| Compound | Space group | System | Theory | Remark | Result | expt. |
|---|---|---|---|---|---|---|
| CdBrCl | P3m1 | - | HSE06 | - | calculated energy gap 4.13 eV | - |
| BaSn3Sb4 | Pm-3m | - | PBEsol | - | formation energy from the elements -0.04 eV per atom | - |
| Os3Ir2Cu3 | P-6m2 | - | r2SCAN | - | incompressibility 279 GPa | - |
| LiMnF4 | P21/c | - | r2SCAN+U+rVV10 | the magnetic order is undecided | net magnetization 0.67 μ_B/atom | - |
| La2O2Te | I4/mmm | +3% (001) biaxial strain | PBEsol | - | strain energy 18.28 meV atom⁻¹; average in-plane stress (σ_xx + σ_yy)/2 (tensile > 0) 4.432 GPa | - |
| ice XI (H2O) | - | - | r2SCAN | - | crystal density 0.99 g/cc; E_hull (compound itself excluded from the hull) -351 meV atom⁻¹; E_coh per atom 3.54 eV per atom | density = 0.92 g/cm³ (ice XI (orthorhombic)); H2O (ice, P63/mmc): cohesive energy = 977.22 kJ/mol (270 K, enthalpy of atomisation from thermochemical data) |
| ordered Ba0.75Ca0.25S | Pm-3m | - | PBEsol | - | formation energy from the elements -2.09 eV per atom | - |
| CoScTe | Pnma | - | r2SCAN | - | net magnetization 0.00 μ_B/atom | - |
| Tl2TeCl6 | Fm-3m | - | a fit to the RPA's screening (on r2SCAN's bands) | - | reciprocal screening length 1.23 Å⁻¹ | - |
| Heusler MnFe2Al | Fm-3m | Zn substituting for Fe, 1 in 16 | PBEsol | not the ground state | ΔE_sub 0.98 eV | - |
| Cs2NaGdBr6 | Fm-3m | - | r2SCAN+rVV10 | - | crystal density 4.30 g/cc; E_hull (compound itself excluded from the hull) -13 meV atom⁻¹; E_coh per atom 3.68 eV per atom | density = 4.19 g/cm³ |
| SrSn2P2 | P-3m1 | - | PBEsol | - | calculated energy gap 0.00 eV | - |
| RuCuAl4 | I422 | - | PBEsol | - | minimum optical phonon frequency ω_min at the Γ point (imaginary modes negative) 149.3 cm-1 | - |
| LaBiO2I2 | P4mm | ultrathin sheet, N = 2 layers | HSE06@PBE | - | calculated energy gap 2.00 eV | - |
| GdCu6O8Cl | Fm-3m | - | r2SCAN | - | formation energy from the elements -1.24 eV per atom | - |
| PtGeS | Pca21 | - | HSE06 | - | calculated energy gap 1.44 eV | - |
| ZrTiO4 | P2/c | - | PBE | - | incompressibility 147 GPa | ZrTiO4 (columbite-type (alpha-PbO2), disordered cations, Pbcn): bulk modulus = 144 GPa (ceramic, 300 K, high-pressure x-ray diffraction) |
| AgTcO4 | Pmn21 | - | r2SCAN | - | crystal density 4.89 g/cc; E_hull (compound itself excluded from the hull) 25 meV atom⁻¹; E_coh per atom 4.62 eV per atom | - |
| CsTl4I5 | P4/m | - | HSE06 | - | calculated lowest direct bandgap 3.19 eV | - |
| Ni3AlB | Pm-3m | - | r2SCAN | - | crystal density 6.63 g/cc; E_hull (compound itself excluded from the hull) 153 meV atom⁻¹; E_coh per atom 5.05 eV per atom; DOS at the Fermi level 0.46 per eV per atom | - |
| AlYO3 | P3m1 | +1% (0001) biaxial strain | HSE06@PBE | - | calculated E_g (direct) 4.702 eV | - |
| YAl2 | Fd-3m | - | PBEsol | - | electrical resistivity at 300 K 35.8 μΩ cm | - |
| TbNiGa | Pnma | - | PBE | - | G 24.5 GPa; Young's modulus E 67 GPa | - |
| K2NiXeO6 | Fm-3m | - | r2SCAN+U | - | net magnetization 0.00 μ_B/atom | - |